Calculated properties

r2SCAN predicts that Ni4B3 (Pnma) has a cell volume per atom of 8 A^3/atom. When it is measured, the volume is 8.36 Å³/atom (diffraction).
TASK predicts that double perovskite strontium aluminum tantalate (+2% uniaxial deformation along [110], cell otherwise fixed) has a theoretical VBM–CBM gap of 4.6 eV.
rMS-RPBEl gives Cs2AlInC4O12 (P-1) (remark: doubtful) a directional harmonic mean hole mass ⟨1/m_h*⟩⁻¹ of 5.735 m0.
PBEsol+D3(BJ) gives Zn3STe2 (C222) (-1.5% biaxial strain in the (001) plane) a theoretical VBM–CBM gap of 0.2 eV.
r2SCAN+rVV10 predicts that AlO(NO3) (I-4) has a compression modulus of 27 GPa.
r2SCAN predicts that PdTi2Se4 (C2/m) has an E_form of -1.1 eV per atom.
r2SCAN+SOC gives n-type carriers in YMgCuP2 (P3m1) (remark: The undoped crystal's own electrons and holes change the coefficient by 10 μV/K or more up to 10¹⁹ per cm³ at 600 K and up to 10²⁰ at 900 K, and the second set's often at heavier doping and lower temperature too. Those values, of which some even have their sign reversed, hang on the gap, and on giving electrons and holes the same relaxation time. r2SCAN usually makes a gap too narrow. HSE06 gives these bands a gap of 0.77 eV) a maximum power factor divided by relaxation time at 600 K with a Seebeck coefficient magnitude of at least 100 μV/K of 38 ×10¹⁰ W/(m K² s).
r2SCAN gives CsRbAgIn3Te6 (C2/c) a cell volume per atom of 40 A^3/atom.